DFT results

formula & symmetry & method & enthalpy of formation [eV/atom] & experimental value \\
\hline
C15 ScIr$_{2}$ & Fd$\bar{3}$m & r2SCAN0 & -0.88 & formation enthalpy -199 kJ/mol, or -0.687 eV per atom (by direct synthesis calorimetry) \\